DFT results

r²SCAN+rVV10 gives RhBi6 in R-3m a volume of 31 Å³ per atom.
r2SCAN gives Nb3CrGa2C2 in P3m1, trigonal a volume of 14 Å³ per atom.
r2SCAN gives La3Co2Si3 in P21/m, monoclinic a volume of 21 Å³ per atom.
r2SCAN gives EuInAlGe2 in P3m1 a volume of 24 Å³ per atom.
r2SCAN predicts that WTe2 in Pmn21, orthorhombic has a volume of 28 Å³ per atom.
r²SCAN+rVV10 predicts that RaSb2F12 in C2, monoclinic has a volume of 16 Å³ per atom.
r²SCAN+U predicts that Cu2FeO4 in Pm, monoclinic has a volume of 10 Å³ per atom.
r2SCAN predicts that MgAg2Zn9 in P6/mmm, hexagonal has a volume of 16 Å³ per atom.
r2SCAN predicts that CdTiTeO6 in P312, trigonal has a volume of 12 Å³ per atom.
r2SCAN gives SrYMg30O32 in P4/mmm, tetragonal a volume of 10 Å³ per atom.
EAM (force field) predicts that Co5Al in P-62m (-2% biaxial strain in the (0001) plane) has a volume of 10 Å³ per atom.
r2SCAN predicts that TaNb2Si6 in C222, orthorhombic has a volume of 15 Å³ per atom.
r2SCAN gives HgAl2PbBr4 in C2/m, monoclinic a volume of 34 Å³ per atom.
r2SCAN predicts that Ba2MgZn4Sn3 in P-4m2, tetragonal has a volume of 25 Å³ per atom.
r2SCAN gives Ca4Nb2O9 in P1, triclinic a volume of 13 Å³ per atom.
PET-OMat-S (machine-learned potential) gives Ca4Ni3PtGa2 in Cm a volume of 20 Å³ per atom.
r²SCAN+rVV10 predicts that CoMoTe4 in P63/mmc, hexagonal has a volume of 24 Å³ per atom.
r²SCAN+U+rVV10 gives Cs2KTiBr6 in Immm, orthorhombic a volume of 36 Å³ per atom.
r2SCAN gives Ta3Ir2PtAl2Sb in P-4m2 a volume of 19 Å³ per atom.
As measured, CaTa2O6 (Pnma) has a volume of 12.41 Å³/atom (diffraction). r²SCAN+rVV10 gives CaTa2O6 in P-31m, trigonal a volume of 13 Å³ per atom.
r2SCAN predicts that Sc2Ni3Ge5 in Cmc21 has a volume of 15 Å³ per atom.
r2SCAN gives Mg3Pd2Au3 in Pmmm a volume of 16 Å³ per atom.
r²SCAN+rVV10 gives Cs3Ba2UTe6 in C2/m, monoclinic a volume of 45 Å³ per atom.
HSE06 predicts that GaVO4 in Cmcm has a volume of 12 Å³ per atom.